DFT results

Formula; Symmetry; System; experiment; Functional; Remark; Result
KNiO3; P63/mmc; -; -; r2SCAN+U; -; average volume per atom 13.8 Å³ per atom
CaTl5PbH; P4/nmm; -; -; r2SCAN+rVV10, from the Fermi surface; -; mean plasma energy ħω_p 4.76 eV
KCu2AsS4; I-42m; -; -; r²SCAN; -; "mass per unit volume 3.67 g/cm³; E_coh 3.38 eV per atom"
InAlN2; R3m; -; -; LDA; -; average volume per atom 12.7 Å³ per atom
hawleyite (cadmium sulfide); -; ε_biax = +2% in the (111) plane; unstrained CdS (F-43m): volume 24.81 Å³/atom (diffraction); MACE-MPA-0 (machine-learned potential); -; average volume per atom 26.9 Å³ per atom
dolomite (CaMgC2O6); -; -; bulk modulus 94 GPa (single crystal, single-crystal X-ray compression); PBEsol; -; bulk modulus 97 GPa
KBiO2; C2/c; -; volume 18.92 Å³/atom (diffraction); r²SCAN; -; average volume per atom 19.1 Å³ per atom
2H-gallium antimonide; -; -0.5% [11-20] uniaxial strain; GaSb (P63mc): band gap 0.84 eV (nanostructure, monochromated valence EELS onset); PBE; doubtful: so small a gap may close between the k-points; computed energy band gap 0.05 eV
Er2Al3Si2; C2/m; -; volume 18.46 Å³/atom (diffraction); r²SCAN; -; average volume per atom 18.5 Å³ per atom
Na4I3Br; Pm-3m; -; -; PBEsol; -; average volume per atom 31.4 Å³ per atom
Li2AgF4; C2/c; -; -; r²SCAN; -; "mass per unit volume 4.30 g/cm³; energy relative to competing phases 33 meV/atom; E_coh 3.71 eV per atom"
Na2PdCl4; P4/m; -; -; r²SCAN; -; "mass per unit volume 2.87 g/cm³; energy relative to competing phases 22 meV/atom"
Rb2FeCl5; P4/mmm; -; -; r2SCAN+U; -; mass per unit volume 2.73 g/cm³
Ti2TaB6; P6/mmm; -; -; PBE; -; bulk modulus 272 GPa
FeSc2O4(OH); P3m1; -; -; r²SCAN; -; enthalpy of formation -2.75 eV per atom
GaBAs2; R3m; -; -; PBEsol; -; "softest optical mode frequency at q = 0 (negative if unstable) 78.84 1/cm; c-axis component of the lattice thermal conductivity tensor at 300 K 37.38 W/(m·K)"
NiRu; P4/mmm; -; -; PBEsol; -; "softest optical mode frequency at q = 0 (negative if unstable) 186.9 1/cm; e-ph resistivity at 300 K (I ∥ ab) 10.11 μΩ·cm; phonon-limited electrical resistivity ρ_c at 300 K 11.55 μΩ·cm; λ_e-ph 0.504; mean free path of electrons at 300 K 4.542 nm"
In2GaAlP2As2; Pm; ε_biax = +2.4% in the (010) plane; -; PBE; -; "strain energy 11.16 meV/atom; direction-averaged in-plane stress σ_ip (positive for tension) 2.961 GPa"
antifluorite magnesium stannide; -; -; band gap 0.33 eV (0 K, indirect); PBE0; -; computed energy band gap 0.78 eV
CaPt3O6; Cmmm; -; -; r²SCAN; -; "mass per unit volume 10.08 g/cm³; energy relative to competing phases -37 meV/atom; E_coh 4.86 eV per atom"
niobium tin carbide MAX phase; P63/mmc; -; -; r²SCAN; -; net magnetic moment μ 0.00 μB/atom
NaZnSb; P4/nmm; -; volume 24.61 Å³/atom (diffraction); optB86b-vdW; -; average volume per atom 24.3 Å³ per atom
Ge2As2Se5; P-3m1; gap: HSE06, wavelength: 589, thickness: 500; -; r2SCAN with spin-orbit coupling, by independent particles and with the shift to HSE06's gap, at long wavelengths; -; "static refractive index (independent-particle approximation with spin-orbit coupling) 6.21; zero-frequency IPA birefringence including spin–orbit interaction 0.538"
SrZnAl3; I4mm; -; -; linear response in r2SCAN; -; λ_ep (r2SCAN) 0.27
Fe2TaIn; Fm-3m; no spin; -; r²SCAN; -; bulk modulus 219 GPa
ZrMnIr2; Fm-3m; -; -; PBEsol; -; net magnetic moment μ 1.22 μB/atom
HfZrSe4; C2/m; sheet, 3 layers; -; PBE+D3(BJ); -; cleavage energy E_cl 0.46 J m-2
HgZnS2; P3m1; at p = 2 GPa; -; LDA; -; directional harmonic mean hole mass ⟨1/m_h*⟩⁻¹ 0.166 m₀
WSiC2; P3m1; -; -; PET-MAD-S 1.6 (machine-learned potential); -; "G_H 76.51 GPa; Young's modulus (Voigt–Reuss–Hill average) 207.2 GPa; elastic modulus C11 370.4 GPa; elastic modulus C12 157.8 GPa; elastic modulus C13 143.3 GPa; elastic modulus C33 526.7 GPa"
CuPtO2; Pmmm; -; -; r²SCAN; -; net magnetic moment μ 0.00 μB/atom
KTl2BS3; Cm; -; -; r²SCAN; -; computed energy band gap 1.64 eV
Rb2GeSe3; C2/m; -; -; r2SCAN+rVV10; -; "mass per unit volume 3.96 g/cm³; energy relative to competing phases -24 meV/atom; E_coh 3.33 eV per atom"